Simulation summary

r2SCAN predicts that Y2Rh3Pt in R-3m has a V/N of 18 Å³/atom. PET-OMAD-S (machine-learned potential) predicts that BaIn2S2Se2 in Cccm has a V/N of 29 Å³/atom. r2SCAN+rVV10 gives TlYbSe2 in R-3m a V/N of 28 Å³/atom. r2SCAN+D3(BJ) predicts that C6H12N2PdS4 in P-1 (at 1.5 GPa) has a V/N of 10 Å³/atom. r2SCAN predicts that Hf2Pd2GaSb in I-42d has a V/N of 20 Å³/atom. r2SCAN gives WC-type tungsten mononitride a V/N of 10 Å³/atom. As measured, it has a volume of 10.23 Å³/atom (diffraction). r2SCAN predicts that ZrCu in Pm-3m has a V/N of 17 Å³/atom. MACE-MPA-0 (machine-learned potential) predicts that CsNaBi2Ti4O12 in Amm2 (under biaxial strain of -1.5% in the (001) plane) has a V/N of 14 Å³/atom. r2SCAN gives BaCaSi in P-62m a V/N of 33 Å³/atom. PBEsol gives Al6As5Sb in Pmm2 a V/N of 24 Å³/atom. r2SCAN+D3(BJ) gives In2Al2As3P in Amm2 a V/N of 24 Å³/atom. r2SCAN gives FePd8Al2 in Immm a V/N of 15 Å³/atom. r2SCAN predicts that Ti8Ni3Ag in P4/mmm has a V/N of 15 Å³/atom. r2SCAN gives Zr2Zn2In in P4/mbm a V/N of 19 Å³/atom. r2SCAN gives Ba5Au4 in Cmce a V/N of 36 Å³/atom. r2SCAN gives MgAg14Al in Amm2 a V/N of 17 Å³/atom.